{"compound": "Ba3CaAu", "space_group": "Pm-3m", "method": "vdW-DF-cx", "min. optical phonon freq. at Γ (imag. as negative) [cm⁻¹]": 33.82}
{"compound": "Co4 Ni1 S8", "space_group": "F4̄3m", "method": "DFT-r2SCAN", "remark": "metallic, and in good metals electrons carry most of the heat", "K/G": 1.76, "vl [km s⁻¹]": 5.38, "vt [km s⁻¹]": 3.06, "Debye sound velocity vD [km s⁻¹]": 3.40, "Debye temperature [K]": 406, "minimum lattice contribution to the thermal conductivity [W/mK]": 1.0}
{"compound": "YMg2Cr3S8", "space_group": "R-3m", "method": "DFT-r2SCAN", "cutoff MFP giving half of the total lattice thermal conductivity at 300 K by the BTE with the r2SCAN meta-GGA [nm]": 110.8, "four-phonon contribution to the total scattering rate of heat-carrying phonons at 300 K (BTE, r2SCAN) [%]": 5.9, "r2SCAN gain in phonon thermal conductivity at 300 K with all elements monoisotopic [%]": 1.16}
{"compound": "amorphous Hf61Ta39 oxide", "method": "r2SCAN+rVV10", "remark": "a learned potential made the glass", "electronic contribution to the dielectric constant": 4.37, "ε_static": 18.8}
{"compound": "Ti4GaSn", "space_group": "P-6m2", "system": "-0.5% biaxial strain in the (0001) plane", "method": "AM05", "electronic density of states near the Fermi level (within about 0.2 eV) [states/eV per atom]": 1.033}
{"compound": "Ni2CuAl", "space_group": "P4/mmm", "method": "DFT-r2SCAN", "Ni 3d PDOS at EF (states/eV/Ni atom)": 0.26, "Cu 3d PDOS at EF (states/eV/Cu atom)": 0.064, "Al 3p PDOS at EF (states/eV/Al atom)": 0.16}
{"compound": "Ag4 Al1 La2 Zn3", "space_group": "P4̄m2", "method": "DFT-r2SCAN", "ε2^inter(0.5 eV)": 123, "ε2^inter(0.75 eV)": 55, "ε2^inter(1 eV)": 35, "ε2^inter(1.25 eV)": 25, "ε2^inter(1.5 eV)": 19, "ε2^inter(2 eV)": 13}
{"compound": "Co2 Ge2 Mg1", "space_group": "I4/mmm", "method": "DFT-r2SCAN", "ε2^inter(0.5 eV)": 35, "ε2^inter(0.75 eV)": 24, "ε2^inter(1 eV)": 20, "ε2^inter(1.25 eV)": 28, "ε2^inter(1.5 eV)": 32, "ε2^inter(2 eV)": 11}
{"compound": "film of ScIn₃ on AlN(0001)", "method": "DFT-r2SCAN", "interface energy E_int [J/m^2]": 1.54}
{"compound": "rock-salt silver monobromide", "observed": "volume 24.07 Å³/atom (diffraction)", "method": "vdW-DF-cx", "volume per atom [Å^3/atom]": 23.2}
{"compound": "vertical SnS₂/WSe₂ heterostructure of monolayers", "method": "r2SCAN+rVV10", "interlayer binding energy [meV/Å^2]": 14.89, "interfacial distance [Å]": 3.446, "interface dipole potential step [eV]": 0.056}
{"compound": "Co2 Ta2 Ti5 Zn1", "space_group": "P4/mbm", "method": "DFT-r2SCAN", "Vzz(Ta) [×10²¹ V/m²]": 6.48, "ηQ(Ta)": 0.21, "Ta quadrupolar coupling constant CQ (absolute value) [MHz]": 497, "highest pure quadrupole resonance frequency of tantalum [MHz]": 106, "Vzz(Co) [×10²¹ V/m²]": 9.04, "ηQ(Co)": 0.25}
{"compound": "O12 Y4 Zr3", "space_group": "P1̄", "system": "F_O center, on the 2i (0.31, 0.07, 0.94) site", "method": "r2SCAN with HSE06 band edges", "PL band width W(300 K) for hole capture by the 0 state [eV]": 0.65}
{"compound": "HoPO4", "space_group": "I41/amd", "observed": "volume 11.86 Å³/atom (diffraction)", "method": "PBE0", "volume per atom [Å^3/atom]": 11.8}
{"compound": "HI (hydrogen iodide)", "space_group": "Fm3̄m", "system": "1.5 GPa", "method": "SCAN", "electronic density of states near the Fermi level (within about 0.2 eV) [states/eV per atom]": 0.532, "⟨vF⟩ [10⁵ m/s]": 5.499}
{"compound": "BaSi7P10", "space_group": "P1", "system": "P vacancy, site 1a at 0.54 0.17 0.91", "method": "r2SCAN with HSE06 band edges", "zero-phonon line (ZPL) for hole capture at q = 0 [eV]": 0.74, "reorganization energy for hole capture by the q = 0 defect [eV]": 0.23, "average phonon energy for hole capture in charge state 0 [meV]": 34, "lower-bound Huang-Rhys factor for capture of a hole by the defect with charge 0": 6.7, "classical barrier for nonradiative hole capture in charge state 0 [eV]": 0.28, "PL peak position for radiative hole capture by the 0 charge state [eV]": 0.51}
{"compound": "Am1 Fr1 O2", "space_group": "P6₃/mmc", "method": "DFT-r2SCAN", "Am–O nearest-neighbor distance [Å]": 2.41, "Fr–O nearest-neighbor distance [Å]": 3.17}
{"compound": "Al4 Ba1 Pt1", "space_group": "Pmma", "method": "DFT-r2SCAN", "C_abs/V of a small sphere in water (400–700 nm) [μm²/μm³]": 13, "C_abs/V of a small sphere in water (700–1350 nm) [μm²/μm³]": 4.5}
{"compound": "Au1 Sn3 Ti12", "space_group": "Pmmm", "method": "DFT-r2SCAN", "magnetic moment per atom [μ_B/atom]": 0.20}
{"compound": "Sb3 Sr1", "space_group": "C2/m", "method": "r2SCAN+rVV10", "Fermi-level density of states g(EF) in the presence of SOC [per eV per atom]": 0.15}
{"compound": "Ge4 Ni2 V1 Zr1", "space_group": "P4mm", "method": "DFT-HSE06", "electronic density of states near the Fermi level (within about 0.2 eV) [states/eV per atom]": 0.331, "spin polarization ratio near the Fermi energy [%]": 14.90, "highest spin magnetic moment among all atomic sites [μB]": 1.873}
{"compound": "C40 TaSi2", "space_group": "P6222", "observed": "bulk modulus 192.5 GPa (295 K, resonant ultrasound spectroscopy)", "method": "DFT-r2SCAN", "bulk elastic modulus [GPa]": 196}
{"compound": "hexagonal thulium orthoferrite", "space_group": "P6₃cm", "method": "DFT-r2SCAN", "mean Fe spin moment together with the spin it induces in its surroundings [μB]": 4.74}
{"compound": "monoclinic tantalum trisulphide", "method": "r2SCAN+rVV10", "bulk elastic modulus [GPa]": 48}
{"compound": "Bi3 O3 S1", "space_group": "R3̄", "system": "n-type conduction", "method": "r2SCAN+SOC", "remark": "The undoped crystal's own electrons and holes change the coefficient by 10 μV/K or more up to 10²¹ per cm³ at 300 K, up to 10²¹ at 600 K and up to 10²¹ at 900 K, and the second set's often at heavier doping and lower temperature too. Those values, of which some even have their sign reversed, hang on the overlap, and on giving electrons and holes the same relaxation time. r2SCAN can close a real gap. HSE06 gives these bands no gap", "S (900 K, doping 1e+18 cm⁻³) [μV K⁻¹]": 6, "S (900 K, doping 1e+19 cm⁻³) [μV K⁻¹]": 6, "S (900 K, doping 1e+20 cm⁻³) [μV K⁻¹]": 6, "S (900 K, doping 1e+21 cm⁻³) [μV K⁻¹]": 4}
{"compound": "LaYO₃ (lanthanum yttriate)", "space_group": "P2₁/m", "observed": "LaYO3 (Pnma): static permittivity 29 (film, La2O3 and Y2O3 combined 1:1)", "method": "DFT-r2SCAN", "static dielectric constant ε0": 12.4}
{"compound": "Bi1 La1 Se3", "space_group": "Cmcm", "method": "r2SCAN+rVV10", "κ_lat along the a axis at 300 K from the phonon Boltzmann equation in r2SCAN [W/mK]": 1.57, "lattice contribution to the thermal conductivity along b at 300 K (Boltzmann transport, r2SCAN meta-GGA) [W/mK]": 0.95, "κph ∥ c (300 K, BTE, r2SCAN) [W/mK]": 0.93, "cutoff MFP giving half of the total lattice thermal conductivity at 300 K by the BTE with the r2SCAN meta-GGA [nm]": 6.4, "lattice contribution to the thermal conductivity at 300 K (directional average, single isotope per element, r2SCAN + BTE) [W/mK]": 1.15, "four-phonon contribution to the total scattering rate of heat-carrying phonons at 300 K (BTE, r2SCAN) [%]": 11.0}
{"compound": "Ca1 F8 Hf1 Li2", "space_group": "I4̄", "method": "DFT-r2SCAN", "Vzz(Ca) [×10²¹ V/m²]": -0.74, "ηQ(Ca)": 0.00, "Ca quadrupolar coupling constant CQ (absolute value) [MHz]": 0.732, "highest pure quadrupole resonance frequency of calcium [MHz]": 0.157, "Vzz(Hf) [×10²¹ V/m²]": -5.03, "ηQ(Hf)": 0.00}
{"compound": "C1 Fe1 Mg1 Ni2", "space_group": "P4/mmm", "method": "MACE-MPA-0 (machine-learned potential)", "ΔHf [eV/atom]": -0.09}
{"compound": "Al1 Ca1 Pd2", "space_group": "Pmmn", "method": "DFT-r2SCAN", "worst-axis resistivity scaling figure of merit ρ0 × λ [×10⁻¹⁶ Ω m²]": 43.2}
{"compound": "Ca8 H2 O1 Sb4", "space_group": "I4/mmm", "method": "DFT-r2SCAN", "H quadrupolar coupling constant CQ (absolute value) [MHz]": 0.0006, "highest pure quadrupole resonance frequency of hydrogen [MHz]": 0.0004}
{"compound": "Mn1 S6 Sc1 Zr2", "space_group": "R3", "method": "DFT-r2SCAN", "ΔHf [eV/atom]": -1.70}